DFT results

At the PBEsol level, TaW<sub>6</sub> [C2/m] shows a volume of 16 Å³/atom.
According to r2SCAN, Sr<sub>3</sub>Ni<sub>2</sub>Si<sub>3</sub> [Cmcm] has a reflectance (450 nm) of 40 %, a reflectance (550 nm) of 40 %, a reflectance (633 nm) of 45 % and a reflectance (650 nm) of 45 %.
At the HSE06 level, Ba2AmOsO6 [Fm-3m] shows a theoretical band gap of 1.1 eV.
According to r2SCAN+rVV10, hexagonal niobium disilicide (10-10)/thortveitite-type indium disilicate (010) has a shortest distance across of 1.83 Å and an interface dipole of -0.14 eV.
According to r2SCAN, spinel Co3Se4 [Fd-3m] has a bulk modulus of 90 GPa.
At the r2SCAN level, Pb<sub>4</sub>Ta<sub>6</sub>O<sub>19</sub> [I23] shows an energy of formation of -2.6 eV/atom.
At the r2SCAN level, TaMnFeCo [F-43m] shows a states at Fermi level with spin-orbit coupling of 0.46 per eV per atom and a cohesive energy with spin-orbit coupling of 5.13 eV/atom.
According to r2SCAN, K<sub>3</sub>LaTe<sub>2</sub>O<sub>9</sub> [P6<sub>3</sub>/mmc] has a mean Bader charge (K) of 0.87 e, a mean Bader charge (La) of 2.24 e, a mean Bader charge (Te) of 3.37 e and a mean Bader charge (O) of -1.29 e.
According to HSE06+D3(BJ), C<sub>30</sub>H<sub>10</sub>F<sub>6</sub>N<sub>2</sub>O<sub>4</sub>S<sub>2</sub> [P2<sub>1</sub>/c] (at 4 GPa) (remark: doubtful: the cell isn't fully relaxed) has a theoretical smallest direct gap of 1.321 eV.
According to HSE06, ordered Hg<sub>0.5</sub>Mg<sub>0.5</sub>Se [Pmc2<sub>1</sub>] (+1.2% biaxial strain in the (001) plane) has a lowest optical phonon at the zone centre (negative if imaginary) of 24.25 cm⁻¹.
At the r2SCAN level, NbNi6Si [Pm-3m] shows a shear modulus of 102 GPa and a Young's modulus of 266 GPa.
According to r2SCAN, Ca<sub>8</sub>In<sub>2</sub>Sn [C2/m] has a shear modulus of 17.8 GPa, a Young's modulus of 43.9 GPa, a Poisson ratio of 0.23, a density of 3.03 g/cm³, a hydrostatic bulk modulus of 26.9 GPa and a universal anisotropy index of 0.94.
According to r2SCAN+rVV10, tetragonal tin monoxide (001)/trigonal tin diselenide (0001) has a work of separation of 0.23 J/m², a shortest distance across of 3.74 Å and an interface dipole of -0.95 eV.
According to r2SCAN, ordered Hf<sub>0.25</sub>Zr<sub>0.75</sub>W<sub>2</sub> [R3m] has an energy of formation of -0.1 eV/atom.
According to HSE06, Ti<sub>2</sub>NbAu [P4/mmm] has a density of states within about 0.2 eV of the Fermi level of 0.765 states/eV per atom and a mean Fermi velocity of 4.287 10⁵ m/s.
According to PBEsol, Au4Cu4Sn [I4/m] has a bulk modulus of 136 GPa.
According to r2SCAN, BaCu2SnS4 [C2] has an electron Frohlich coupling of 0.854, an electron polaron binding of 21 meV, an electron polaron mass of 0.38 m_e and a mean longitudinal polar phonon of 24 meV.
At the r2SCAN+rVV10 level, NbV<sub>3</sub>O<sub>10</sub> [P-4m2] shows an exfoliation energy of 23.0 meV/Å², an exfoliation energy of 72 meV/atom, a layer ionisation energy of 8.00 eV, a layer electron affinity of 6.21 eV and a layer thickness between outermost nuclei of 2.17 Å.
According to PBEsol, KSnSe<sub>3</sub> [P-1] has a transverse speed of sound in a polycrystal of 1.291 km/s and an elastic Debye temperature of 136.9 K.
At the r2SCAN level, Au<sub>2</sub>Zn<sub>2</sub>Sn [P4/mbm] shows a width of hyperbolic range of 0.00 eV and a mean interband ε2 from 800 to 2500 nm of 64.
At the r2SCAN level, CaZnO<sub>2</sub> [Pna2<sub>1</sub>] shows an energy of formation of -2.3 eV/atom.
According to r2SCAN+rVV10, Be(NO<sub>3</sub>)<sub>2</sub>·4H<sub>2</sub>O [I-42d] has an electrons per atom (filled shells, N 2p) of 1.8, a band centre from the valence band top (filled shells, N 2p) of -7.55 eV, an electrons per atom (filled shells, H 1s) of 0.4, a band centre from the valence band top (filled shells, H 1s) of -7.44 eV, an electrons per atom (filled shells, O 2p) of 4.7 and a band centre from the valence band top (filled shells, O 2p) of -3.63 eV.
According to r2SCAN, Ta<sub>3</sub>In(111) surface [Fm-3m] has a surface energy of 2.3 J/m2.
According to PBE0, the Ca<sub>Y</sub>–N<sub>O</sub> complex in cubic Y<sub>2</sub>O<sub>3</sub> has a binding energy (positive if they attract) (Ca_Y(-1) + N_O(+4) → Ca_Y–N_O(+3)) of 1.72 eV, a binding energy (positive if they attract) (Ca_Y(-1) + N_O(+3) → Ca_Y–N_O(+2)) of 1.67 eV, a binding energy (positive if they attract) (Ca_Y(-1) + N_O(+2) → Ca_Y–N_O(+1)) of 0.79 eV, a binding energy (positive if they attract) (Ca_Y(-1) + N_O(0) → Ca_Y–N_O(-1)) of 0.03 eV and a binding energy (positive if they attract) (Ca_Y(-1) + N_O(-1) → Ca_Y–N_O(-2)) of -0.59 eV.
According to r2SCAN+U, CaMn(SeO4)2 [R-3] has a site moments (Mn) of 4.31 μB.
At the r2SCAN+rVV10 level, orthorhombic Na<sub>2</sub>PtO<sub>2</sub>(001)/perovskite yttrium chromite (001) shows a work of separation of 1.14 J/m², a shortest distance across of 2.24 Å and an interface dipole of -2.34 eV.
According to r2SCAN, ordered Cs<sub>0.5</sub>Rb<sub>0.5</sub>CaAs<sub>0.5</sub>Sb<sub>0.5</sub> [P4mm] has a static permittivity of 11.
At the WC level, the (100) surface of LaIrPtSi2 [P4/nmm] (8.4 Å film) shows a density of states within about 0.2 eV of the Fermi level of 0.611 states/eV per atom.
According to r2SCAN, LaOS [Cmce] has a r2SCAN gap without the coupling of 1.83 eV. In experiments on it, the band gap is 2.56 eV (powder, diffuse reflectance).
At the r2SCAN level, the Zn(2p) photoemission peak of chalcopyrite ZnGeAs<sub>2</sub> (reference: zinc, in space group 194) shows a binding energy from the valence band top of 1021.55 eV, a binding energy shift of -0.25 eV, an initial state part of the shift of -0.80 eV and a screening part of the shift of 0.55 eV.
At the r2SCAN+rVV10 level, P-3m1 MgI2(01-11) on P4mm BaTiO3(100) shows a work of separation of 0.871 J/m², a shortest distance across of 2.16 Å and an interface dipole of 1.23 eV.
According to r2SCAN+rVV10, K<sub>2</sub>ThCl<sub>8</sub> [C2/m] has a field gradient Vzz (K) of 1.41 ×10²¹ V/m², a field gradient's asymmetry (K) of 0.19, a quadrupole coupling size (K) of 2.05 MHz, a highest NQR line (K) of 1.03 MHz, a field gradient Vzz (Th) of 9.81 ×10²¹ V/m² and a field gradient's asymmetry (Th) of 0.89.